Simulation summary

LDA gives ZrTaSTe$_{3}$ [P3m1] (remark: doubtful: it includes the strain energy of another functional's geometry) a formation energy per atom of -0.80 eV per atom.

HSE06 gives a substitutional C impurity next to a substitutional Ge impurity (CSi–GeSi) in Si (silicon) a pairing energy for Fermi energy at the valence band edge (energy released on pairing) of -0.09 eV, a pairing energy for Fermi energy at mid-gap (energy released on pairing) of -0.09 eV, a pairing energy for Fermi energy at the conduction band edge (energy released on pairing) of -0.09 eV and a pairing energy for neutral defects (energy released on pairing) of -0.09 eV.

r2SCAN predicts that FeNi$_{4}$Cu [Pmmm] has a number of 3d electrons per iron atom in filled states of 6.6, a Fe 3d-band center vs. E$_{F}$ (occupied states) of -3.32 eV, a number of 3d electrons per nickel atom in filled states of 8.8, a Ni 3d-band center vs. E$_{F}$ (occupied states) of -2.12 eV, a number of 3d electrons per copper atom in filled states of 9.7 and a Cu 3d-band center vs. E$_{F}$ (occupied states) of -3.18 eV.

r2SCAN predicts that V$_{2}$Mo$_{2}$C$_{3}$ [C2/m] has a perceptual lightness L* of 77, a CIELAB a* of 1, a CIE b* of 0.00 and a chroma C* of 1.

HSE06 predicts that SrLa2InN [P4/mmm] has a bulk modulus K of 61 GPa.

HSE06 + SOC gives Sr$_{4}$Bi$_{2}$O [I4/mmm] an intrinsic a-axis conductivity per unit relaxation time (σ$_{a}$/τ) at T = 600 K of 0.00085 ×10¹⁸ per Ω m s, an intrinsic a-axis conductivity per unit relaxation time (σ$_{a}$/τ) at T = 900 K of 0.026 ×10¹⁸ per Ω m s, a σ$_{cc}$/τ at zero doping and T = 600 K of 0.00023 ×10¹⁸ per Ω m s and a σ$_{cc}$/τ at zero doping and T = 900 K of 0.0078 ×10¹⁸ per Ω m s.

r2SCAN+rVV10 gives C$_{17}$H$_{14}$Cu$_{2}$I$_{2}$NP [P$\bar{1}$] a number of 2p electrons per nitrogen atom in filled states of 3.2, a barycentre of the filled part of the N 2p band referenced to the valence band edge E$_{v}$ of -5.68 eV, a number of 1s electrons per hydrogen atom in filled states of 0.7, a barycentre of the filled part of the H 1s band referenced to the valence band edge E$_{v}$ of -6.93 eV, a number of 3d electrons per copper atom in filled states of 9.8 and a barycentre of the filled part of the Cu 3d band referenced to the valence band edge E$_{v}$ of -1.68 eV.

r2SCAN+rVV10 predicts that C$_{26}$H$_{36}$N$_{2}$O$_{2}$ [P$\bar{1}$] has a stiffness matrix element C$_{24}$ of 2.1 GPa, a stiffness matrix element C$_{25}$ of -0.1 GPa, a stiffness matrix element C$_{26}$ of 0.9 GPa, a stiffness matrix element C$_{34}$ of 7.8 GPa, a stiffness matrix element C$_{35}$ of -3.9 GPa and a stiffness matrix element C$_{36}$ of 0.5 GPa.

r2SCAN+U predicts that BiCoSeO$_{6}$ [P$\bar{3}$1c] (300 K) has a median mean free path of heat-carrying phonons of 13 nm, a median group velocity v$_{g}$ of the heat carriers of 2.5 km s⁻¹ and a median lifetime of the phonons responsible for heat conduction of 8.9 ps.

r2SCAN gives FeAuSb$_{4}$ [P2/m] a magnitude of the spin contribution to the iron magnetic moment in the presence of SOC of 1.90 μB.

r2SCAN predicts that ordered ScGa$_{0.75}$Al$_{0.25}$ [Pmm2] has a ⟨q$_{Bader}$⟩(Sc) of 1.48 e, a ⟨q$_{Bader}$⟩(Ga) of -1.74 e and a ⟨q$_{Bader}$⟩(Al) of -0.71 e.

r2SCAN+rVV10 gives Cs$_{6}$O$_{2}$BrCl [R3] a m$_{n}$* parallel to the (001) plane of 0.40 m_e and an effective mass of electrons along the crystallographic c axis of 0.38 m_e.

r2SCAN gives the (110) NbSi surface [Pnma] an electron work function of 4.11 eV.

r2SCAN predicts that Sr2Pt5Ga4 [Fmmm] has a perceptual lightness L* of 81, a CIELAB a* of -2, a CIE b* of 8 and a chroma C* of 9.

HSE06 gives Ca$_{4}$LaO(BO$_{3}$)$_{3}$ (lanthanum calcium oxyborate) [Cm] a calculated direct gap E$_{g}$^dir of 6.01 eV.

r2SCAN+rVV10 predicts that Ra$_{2}$Ca$_{2}$P$_{2}$O [I4/mmm] has an electron effective mass m* of 0.32 m_e.

r2SCAN shifted to the HSE06 gap gives K$_{3}$AlO$_{3}$ [C2/m] a long-wavelength limit of the optical refractive index n$_{∞}$ of 1.61, a high-frequency dielectric constant ε$_{∞}$ of 2.58, a real refractive index (589 nm) of 1.63, an optical anisotropy Δn in the long-wavelength limit of 0.005, a birefringence at 589 nm of 0.005 and a V$_{d}$ of 44.

In experiments on Fe4Nb2O9 (trigonal, corundum-derived, P-3c1), the bulk modulus is 155 GPa (powder, 300 K, high-pressure XRD equation of state). r2SCAN+U gives Fe4Nb2O9 [Cc] a bulk modulus K of 165 GPa.

r2SCAN gives MnScGaS$_{4}$ [Pnma] an average on-site force constant of Mn of 70 N/m, an average on-site force constant of Sc of 117 N/m, an average on-site force constant of Ga of 186 N/m and an average on-site force constant of S of 126 N/m.

r2SCAN with HSE06 band edges gives a vacancy on the Zn sublattice (VZn) in RbZn$_{4}$(BO$_{3}$)$_{3}$ [P2/c] (4g position, fractional coordinates 0.49, 0.15, 0.12, growth environment where the defect forms most readily) (remark: further charges may be stable) a defect formation energy at the valence band maximum (q = +2) of 4.03 eV, a defect formation energy at the valence band maximum (q = -1) of 4.51 eV and a defect formation energy at the valence band maximum (q = -2) of 6.98 eV.

HSE06 gives orthorhombic Zn3SSeTe [No. 44] a calculated direct gap E$_{g}$,dir of 2.141 eV.

r2SCAN + SOC gives holes in BaPd(SO4)2 [C2/m] (remark: The undoped crystal's own electrons and holes change the coefficient by 10 μV/K or more up to 10¹⁸ per cm³ at 900 K, and the second set's often at heavier doping and lower temperature too. Those values hang on the gap, and on giving electrons and holes the same relaxation time. r2SCAN usually makes a gap too narrow. HSE06 gives these bands a gap of 3.32 eV; The holes are so heavy that they may hop rather than move in bands, which the calculation assumes) a maximum power factor per unit relaxation time (PF/τ) at 300 K of 11 ×10¹⁰ W/(m K² s), a maximum power factor per unit relaxation time (PF/τ) at 600 K of 12 ×10¹⁰ W/(m K² s) and a maximum power factor per unit relaxation time (PF/τ) at 900 K of 11 ×10¹⁰ W/(m K² s).

HLE16 predicts that C10H24P2O4 [C2/m] (remark: doubtful) has an electron effective mass m* of 3.78 m_e.

r2SCAN gives WMn$_{2}$B$_{4}$ [Immm] an average on-site force constant of W of 302 N/m, an average on-site force constant of Mn of 232 N/m and an average on-site force constant of B of 244 N/m.